DFT results

| Crystal | Symmetry | Case | Theory | Remark | Result | measured |
|---|---|---|---|---|---|---|
| Rb₂PtCl₆(111) [Fm3̄m] on a Te(101̄0) [P3₁21] substrate | - | - | r²SCAN+rVV10 | - | work of separation 0.239 J/m2; shortest interatomic distance across the interface 3.36 Å; dipole potential step across the interface 0.0127 eV | - |
| RbSc<sub>2</sub>Cl<sub>7</sub> (rubidium scandium chloride) | Cmmm | - | r2SCAN | - | ε<sub>s</sub> 13.2 | - |
| W<sub>2</sub>MoSe<sub>6</sub> (tungsten molybdenum selenide) | P-6m2 | F atom occupying a Se lattice site (F<sub>Se</sub>), site 2g at 0 0 0.08 | r²SCAN+rVV10 with HSE06 band edges | further charges may be stable | (0/1−) defect level above the top of the valence band 1.39 eV; (0/1−) defect level below the bottom of the conduction band 0.14 eV | - |
| YTiGe (yttrium titanium germanide) | I4/mmm | - | r2SCAN | - | occupation n_4p per Ge atom 3.3; mean energy of the filled germanium 4p states measured from the Fermi level -2.38 eV | - |
| Mg2Sn3O8 | P63mc | - | r2SCAN | - | calculated band-gap energy 2.89 eV | - |
| UB<sub>4</sub> (uranium boride) | P4/mbm | - | r2SCAN | - | density of states at the Fermi level with spin-orbit coupling 0.22 per eV per atom | - |
| Ca<sub>2</sub>MnIrO<sub>6</sub> (calcium manganese iridium oxide) | C2/m | - | r²SCAN+U | - | unsigned on-site spin magnetic moment (Mn, w/ SOC) 3.01 μ_B; unsigned on-site spin magnetic moment (Ir, w/ SOC) 0.52 μ_B; net μ<sub>spin</sub> (SOC) 2.15 μB per formula unit | - |
| V5Ru6Si | P2/m | - | r2SCAN | - | average QTAIM atomic volume of V 9.3 Å3; average QTAIM atomic volume of Ru 16.9 Å3; average QTAIM atomic volume of Si 11.0 Å3 | - |
| Zr-In-Pb compound Zr<sub>5</sub>InPb<sub>3</sub> | P6<sub>3</sub>/mcm | - | r2SCAN | - | calculated E<sub>g</sub>^SOC 0.00 eV | - |
| Li-Pd-Al compound Li<sub>3</sub>Pd<sub>3</sub>Al<sub>2</sub> | R3m | - | r2SCAN | - | average QTAIM atomic volume of Li 3.2 Å3; average QTAIM atomic volume of Pd 26.4 Å3; average QTAIM atomic volume of Al 10.3 Å3 | - |
| Li<sub>2</sub>Na<sub>3</sub>SbO<sub>5</sub> | C2/m | - | r2SCAN | - | formation energy relative to the convex hull 49 meV per atom; cohesive energy E<sub>c</sub> 3.92 eV per atom; crystallographic density D<sub>x</sub> 3.65 g/cm3; energy of formation including the spin-orbit interaction -1.818 eV per atom | - |
| ICl | P2<sub>1</sub>/c | - | RPBE | it relaxed far from the starting structure | calculated band-gap energy 1.99 eV | - |
| ZrTiO4 | P2/c | - | HSE06 | - | calculated smallest valence-to-conduction band separation at the same k-point 5.09 eV | ZrTiO4 (alloy, Pbcn): band gap 3.65 eV (diffuse reflectance at room temperature) |
| Ba<sub>3</sub>CaIrO<sub>6</sub> (barium calcium iridium oxide) | R-3c | - | HSE06 | - | largest absolute integrated magnetization in any Ir atomic sphere 0.52 μ_B | - |
| Fe-Rh-Cu compound Fe<sub>2</sub>RhCu | Cmmm | - | r2SCAN | - | μ_0M_s 1.58 T; Fermi-level spin polarization -50 % | - |
| hexagonal ZnLiSb | - | - | derived from AFQMC on cohesion (with the RPA's size correction) | - | electron correlation contribution to the cohesive energy 1.28 eV per atom | - |
| K<sub>2</sub>H<sub>5</sub>B | Imm2 | - | r2SCAN | - | formation energy relative to the convex hull 54 meV per atom; cohesive energy E<sub>c</sub> 2.81 eV per atom; crystallographic density D<sub>x</sub> 1.40 g/cm3 | - |
| ordered Ta<sub>0.5</sub>Nb<sub>0.5</sub>Pd<sub>2</sub> | Pmmm | - | r2SCAN | - | occupation n_5d per Ta atom 3.8; mean energy of the filled tantalum 5d states measured from the Fermi level -2.72 eV; occupation n_4d per Nb atom 4.1; mean energy of the filled niobium 4d states measured from the Fermi level -2.50 eV; occupation n_4d per Pd atom 9.2; mean energy of the filled palladium 4d states measured from the Fermi level -3.50 eV | - |
| ordered CoGa<sub>0.5</sub>Al<sub>0.5</sub> | - | film with its surfaces parallel to the (110) planes, about 8 Å thick, with Hf for the outermost Al | PBEsol | - | WF 4.37 eV | - |
| Ni13CoIr2 | P4/mmm | - | rev-vdW-DF2 | - | density of states within about 0.4 eV of the Fermi energy 1.686 states/eV per atom; DOS spin polarization near E<sub>F</sub> -42.38 %; largest on-site spin moment 1.707 μ_B | - |
| Y<sub>2</sub>Cr<sub>4</sub>Al<sub>3</sub>C<sub>3</sub> (yttrium chromium aluminum carbide) | C2/c | - | r2SCAN | - | yttrium electric field gradient (V<sub>zz</sub>) -2.57 ×10²¹ V/m²; EFG asymmetry (Y) 0.66 | - |
| La<sub>2</sub>ZnP<sub>4</sub> (lanthanum zinc phosphide) | P-4m2 | - | r2SCAN | - | position of the reflectivity dip 600 nm; reflectance R(λ<sub>dip</sub>) 31 % | - |
| Ag<sub>2</sub>Cr<sub>2</sub>O<sub>7</sub> (silver chromium oxide) | C2/m | - | r2SCAN | - | silver electric field gradient (V<sub>zz</sub>) 3.91 ×10²¹ V/m²; EFG asymmetry (Ag) 0.40; chromium electric field gradient (V<sub>zz</sub>) 3.60 ×10²¹ V/m²; EFG asymmetry (Cr) 0.02; Cr quadrupolar coupling constant C<sub>Q</sub> (absolute value) 13.0 MHz; highest-frequency Cr NQR line 6.52 MHz | - |
| Hf-Rh-Pt-Cu compound HfRhPtCu | Pmmm | - | r2SCAN | - | ρλ along the worst axis 39.7 ×10⁻¹⁶ Ω m² | - |
| ordered Ta<sub>0.25</sub>Nb<sub>0.75</sub>As<sub>0.25</sub>Sb<sub>0.75</sub> | Pmm2 | - | PBEsol | - | minimum optical phonon frequency ω<sub>min</sub> at the Γ point (imaginary modes negative) 54.53 cm⁻¹ | - |
| Cs<sub>2</sub>TlSb (cesium thallium antimonide) | Imm2 | - | r²SCAN+rVV10 | - | formation energy relative to the convex hull 0.0 meV per atom; cohesive energy E<sub>c</sub> 2.17 eV per atom; crystallographic density D<sub>x</sub> 5.60 g/cm3; energy of formation including the spin-orbit interaction -0.512 eV per atom | - |
| perovskite VGdO<sub>3</sub> | - | (100)-oriented surface, top layer 2 O, then Gd, from the bulk band edges | r²SCAN+U | - | E<sub>vac</sub> − E<sub>CBM</sub> 3.22 eV | - |
| Ti2AuIn | P4/mmm | - | r2SCAN | - | occupation n_5p per In atom 2.7; mean energy of the filled indium 5p states measured from the Fermi level -3.04 eV | - |
| AuH<sub>4</sub>WNS<sub>4</sub> | I-4 | - | MACE-MPA-0+D3(BJ) (machine-learned potential) | - | V/N 16.2 Å^3/atom | - |
| TiRhAs (titanium rhodium arsenide) | F-43m | - | LDA | - | V/N 16.2 Å^3/atom | TiRhAs (Pnma): volume 14.88 Å³/atom (diffraction) |
| C<sub>10</sub>H<sub>10</sub>FeN<sub>12</sub>O<sub>2</sub> | P2<sub>1</sub>/c | - | r²SCAN+rVV10 | - | formation energy relative to the convex hull 255 meV per atom; cohesive energy E<sub>c</sub> 4.89 eV per atom; crystallographic density D<sub>x</sub> 1.97 g/cm3 | - |
| VNi<sub>4</sub>P<sub>16</sub> (vanadium nickel phosphide) | C2/c | - | r2SCAN | - | vanadium electric field gradient (V<sub>zz</sub>) -2.16 ×10²¹ V/m²; EFG asymmetry (V) 0.26; V quadrupolar coupling constant C<sub>Q</sub> (absolute value) 2.71 MHz; highest-frequency V NQR line 0.577 MHz | - |